Lattice constant a: theory against experiment

Rb2TeBr6 (Fm-3m): calculated: LDA 10.42 Å | experiment: 10.713 Å (X-ray diffraction); 10.774 Å (synchrotron powder X-ray diffraction)
ThNiAl (P-62m): calculated: r2SCAN 7.017 Å | experiment: 7.08 Å (Fe2P type, along a)
Heusler NdCu2In: calculated: PBEsol 6.65 Å | experiment: 6.746 Å (diffraction); 6.736 Å (diffraction)
Cs2PoBr6 (Fm-3m): calculated: r2SCAN 11.16 Å | experiment: 10.99 Å (diffraction)
NdTlMo2O8 (P4/nnc): calculated: PBEsol 6.25 Å | experiment: 6.3 Å (single crystal, 295 K, single-crystal X-ray diffraction)
WO3 (P4/nmm): calculated: HSE06 5.28 Å; r2SCAN 5.327 Å; PBEsol 5.338 Å; PBE 5.361 Å; LDA 5.305 Å | experiment: 5.25 Å (α (tetragonal), phase stable 720 to 900 C); 5.303 Å (diffraction)
Sc2CCl2 (R-3m): calculated: r²SCAN+D3(BJ) 3.424 Å | experiment: 3.435 Å (3R)
Nb5Sb4 (I4/m): calculated: PBE 10.4 Å | experiment: 10.314 Å (diffraction)